{"formula": "C34H22S4", "sg": "C2/m", "case": "at 0.5 GPa", "xc": "rVV10", "atomic volume [Å3/atom]": 10.5, "experiment": "C34H22S4 (C2/m) at ambient pressure: volume 11.16 Å³/atom (150 K, diffraction)"}
{"formula": "indium gallium nitride (In5GaN6)", "sg": "P31m", "xc": "GFN1-xTB (tight binding)", "atomic volume [Å3/atom]": 16.5}
{"formula": "YAuAl intermetallic", "sg": "P-6m2", "xc": "r2SCAN", "atomic volume [Å3/atom]": 21.2}
{"formula": "lead bismuth tin telluride (Pb5Bi4Sn2Te13)", "sg": "P-1", "xc": "r2SCAN", "atomic volume [Å3/atom]": 36.0}
{"formula": "Y2NiPt intermetallic", "sg": "Pmn2_1", "xc": "r2SCAN", "atomic volume [Å3/atom]": 21.2}
{"formula": "Pd2ZrSn intermetallic", "sg": "Fm-3m", "xc": "revPBE", "atomic volume [Å3/atom]": 18.6}
{"formula": "SrMgIn2 intermetallic", "sg": "Fm-3m", "xc": "TPSS", "atomic volume [Å3/atom]": 27.4}
{"formula": "MgNiAl2 intermetallic", "sg": "Cmcm", "xc": "PET-OMAD-S (machine-learned potential)", "atomic volume [Å3/atom]": 15.5}